Simulation summary

r2SCAN gives Mg₂ScCr₃Se₈ (R-3m) (300 K) a lattice thermal conductivity (a) of 9.1 W/(m K), a lattice thermal conductivity (b) of 9.1 W/(m K) and a lattice thermal conductivity (c) of 9.8 W/(m K).
r2SCAN predicts that SrP2O6 (P21/c) (at 600 K) has a lattice thermal conductivity of 1.2 W/(m K), an isotopically pure lattice thermal conductivity of 1.2 W/(m K), a lattice thermal conductivity in 100 nm grains of 1.1 W/(m K), a lattice thermal diffusivity of 0.48 mm²/s, an isochoric heat capacity of 2.48 MJ/(m³ K) and a heat capacity weighted anharmonic linewidth percent of frequency of 6.4.
r2SCAN+U gives V₂O₃F (Cmcm) (600 K) a lattice thermal conductivity (a) of 9.4 W/(m K), a lattice thermal conductivity (b) of 7.0 W/(m K) and a lattice thermal conductivity (c) of 12 W/(m K).
r2SCAN gives PdGaTeO6 (C2/c) (at 600 K) a lattice thermal conductivity of 5.9 W/(m K), an isotopically pure lattice thermal conductivity of 5.9 W/(m K), a lattice thermal conductivity in 100 nm grains of 4.4 W/(m K), a lattice thermal diffusivity of 1.7 mm²/s, an isochoric heat capacity of 3.46 MJ/(m³ K) and a heat capacity weighted anharmonic linewidth percent of frequency of 2.6.
r2SCAN+U predicts that BaMn(BO₃)₂ (R-3) (300 K) has a lattice thermal conductivity of 6.7 W/(m K), an isotopically pure lattice thermal conductivity of 6.7 W/(m K), a lattice thermal conductivity in 100 nm grains of 4.4 W/(m K), a lattice thermal diffusivity of 3.0 mm²/s, an isochoric heat capacity of 2.23 MJ/(m³ K) and a heat capacity weighted anharmonic linewidth percent of frequency of 1.6.
r2SCAN gives Zn3Al2S6 (R3) (at 300 K) a lattice thermal conductivity of 11 W/(m K), an isotopically pure lattice thermal conductivity of 12 W/(m K), a lattice thermal conductivity in 100 nm grains of 4.2 W/(m K), a lattice thermal diffusivity of 6.4 mm²/s, an isochoric heat capacity of 1.75 MJ/(m³ K) and a heat capacity weighted anharmonic linewidth percent of frequency of 1.2.
r2SCAN+U gives BaNi₃FeO₈ (C2/m) (300 K) a lattice thermal conductivity of 13 W/(m K), an isotopically pure lattice thermal conductivity of 13 W/(m K), a lattice thermal conductivity in 100 nm grains of 9.4 W/(m K), a lattice thermal diffusivity of 6.0 mm²/s, an isochoric heat capacity of 2.18 MJ/(m³ K) and a heat capacity weighted anharmonic linewidth percent of frequency of 0.91.
r2SCAN predicts that 15R-silicon carbide (R3m) (300 K) has a lattice thermal conductivity (a) of 400 W/(m K), a lattice thermal conductivity (b) of 400 W/(m K) and a lattice thermal conductivity (c) of 320 W/(m K). When SiC (4H, P63mc) is measured, the thermal conductivity is 345 W/(m K) (single crystal, along c, 300 K, semi-insulating). When SiC (hexagonal α, P63mc) is measured, the thermal conductivity is 490 W/(m K) (single crystal, in the basal plane, 298 K).
r2SCAN+rVV10 gives potassium tetrathiovanadate (Pnma) (300 K) a lattice thermal conductivity of 0.47 W/(m K), an isotopically pure lattice thermal conductivity of 0.48 W/(m K), a lattice thermal conductivity in 100 nm grains of 0.45 W/(m K), a lattice thermal diffusivity of 0.34 mm²/s, an isochoric heat capacity of 1.40 MJ/(m³ K) and a heat capacity weighted anharmonic linewidth percent of frequency of 6.1.
r2SCAN+rVV10 gives PtGeSe₄ (C2/m) (600 K) a lattice thermal conductivity (a) of 1.2 W/(m K), a lattice thermal conductivity (b) of 10 W/(m K) and a lattice thermal conductivity (c) of 10 W/(m K).
r2SCAN+U gives ZnIn₂CrO₆ (P1) (300 K) a lattice thermal conductivity (a) of 5.1 W/(m K), a lattice thermal conductivity (b) of 5.2 W/(m K) and a lattice thermal conductivity (c) of 5.1 W/(m K).
r2SCAN predicts that Pr₃UO₆Cl₃ (P6₃/m) (600 K) has a lattice thermal conductivity of 1.1 W/(m K), an isotopically pure lattice thermal conductivity of 1.1 W/(m K), a lattice thermal conductivity in 100 nm grains of 1.0 W/(m K), a lattice thermal diffusivity of 0.47 mm²/s, an isochoric heat capacity of 2.37 MJ/(m³ K) and a heat capacity weighted anharmonic linewidth percent of frequency of 6.9.
r2SCAN gives Gd₄Zr₃O₁₂ (P-1) (600 K) a lattice thermal conductivity of 1.8 W/(m K), an isotopically pure lattice thermal conductivity of 1.8 W/(m K), a lattice thermal conductivity in 100 nm grains of 1.6 W/(m K), a lattice thermal diffusivity of 0.63 mm²/s, an isochoric heat capacity of 2.87 MJ/(m³ K) and a heat capacity weighted anharmonic linewidth percent of frequency of 6.6.
r2SCAN+rVV10 gives RuBi₄I₂ (I4/m) (600 K) a lattice thermal conductivity of 0.47 W/(m K), an isotopically pure lattice thermal conductivity of 0.48 W/(m K), a lattice thermal conductivity in 100 nm grains of 0.42 W/(m K), a lattice thermal diffusivity of 0.40 mm²/s, an isochoric heat capacity of 1.20 MJ/(m³ K) and a heat capacity weighted anharmonic linewidth percent of frequency of 6.7.
r2SCAN predicts that Li₂Ag₃PuO₆ (C2/m) (300 K) has a lattice thermal conductivity of 5.7 W/(m K), an isotopically pure lattice thermal conductivity of 5.7 W/(m K), a lattice thermal conductivity in 100 nm grains of 3.7 W/(m K), a lattice thermal diffusivity of 2.1 mm²/s, an isochoric heat capacity of 2.65 MJ/(m³ K) and a heat capacity weighted anharmonic linewidth percent of frequency of 4.4.
r2SCAN gives NaSr₃BiO₆ (R-3c) (300 K) a lattice thermal conductivity of 3.6 W/(m K), an isotopically pure lattice thermal conductivity of 3.6 W/(m K), a lattice thermal conductivity in 100 nm grains of 2.6 W/(m K), a lattice thermal diffusivity of 1.6 mm²/s, an isochoric heat capacity of 2.32 MJ/(m³ K) and a heat capacity weighted anharmonic linewidth percent of frequency of 2.9.
r2SCAN+U predicts that CoB4O7 (Cmcm) (at 600 K) has a lattice thermal conductivity of 10 W/(m K), an isotopically pure lattice thermal conductivity of 10 W/(m K), a lattice thermal conductivity in 100 nm grains of 7.4 W/(m K), a lattice thermal diffusivity of 2.3 mm²/s, an isochoric heat capacity of 4.36 MJ/(m³ K) and a heat capacity weighted anharmonic linewidth percent of frequency of 1.9.
r2SCAN gives lanthanum(III) molybdate (C2/c) (600 K) a lattice thermal conductivity (a) of 1.2 W/(m K), a lattice thermal conductivity (b) of 1.0 W/(m K) and a lattice thermal conductivity (c) of 0.98 W/(m K).
r2SCAN+rVV10 predicts that RbMgScCl₆ (P-31c) (300 K) has a lattice thermal conductivity of 0.80 W/(m K), an isotopically pure lattice thermal conductivity of 0.81 W/(m K), a lattice thermal conductivity in 100 nm grains of 0.73 W/(m K), a lattice thermal diffusivity of 0.60 mm²/s, an isochoric heat capacity of 1.33 MJ/(m³ K) and a heat capacity weighted anharmonic linewidth percent of frequency of 6.4.
r2SCAN+U gives denningite-type CuMnTe₄O₁₀ (300 K) a lattice thermal conductivity of 1.6 W/(m K), an isotopically pure lattice thermal conductivity of 1.6 W/(m K), a lattice thermal conductivity in 100 nm grains of 1.3 W/(m K), a lattice thermal diffusivity of 0.74 mm²/s, an isochoric heat capacity of 2.11 MJ/(m³ K) and a heat capacity weighted anharmonic linewidth percent of frequency of 3.7.
r2SCAN+rVV10 gives tetragonal bismuth oxychloride (300 K) a lattice thermal conductivity (a) of 5.3 W/(m K), a lattice thermal conductivity (b) of 5.3 W/(m K) and a lattice thermal conductivity (c) of 1.4 W/(m K). In the lab, it shows a thermal conductivity of 1.2 W/(m K) (polycrystal, in the basal plane, 295 K).
r2SCAN predicts that Ca₂Hf₇O₁₆ (R-3) (600 K) has a lattice thermal conductivity (a) of 2.7 W/(m K), a lattice thermal conductivity (b) of 2.7 W/(m K) and a lattice thermal conductivity (c) of 2.5 W/(m K).
r2SCAN predicts that ScP5 (P21/m) (at 300 K) has a lattice thermal conductivity of 10 W/(m K), an isotopically pure lattice thermal conductivity of 10 W/(m K), a lattice thermal conductivity in 100 nm grains of 6.6 W/(m K), a lattice thermal diffusivity of 5.4 mm²/s, an isochoric heat capacity of 1.86 MJ/(m³ K) and a heat capacity weighted anharmonic linewidth percent of frequency of 0.77.
r2SCAN+rVV10 gives Na₂AgSb (Cmcm) (300 K) a lattice thermal conductivity of 1.4 W/(m K), an isotopically pure lattice thermal conductivity of 1.4 W/(m K), a lattice thermal conductivity in 100 nm grains of 1.1 W/(m K), a lattice thermal diffusivity of 0.89 mm²/s, an isochoric heat capacity of 1.57 MJ/(m³ K) and a heat capacity weighted anharmonic linewidth percent of frequency of 3.8.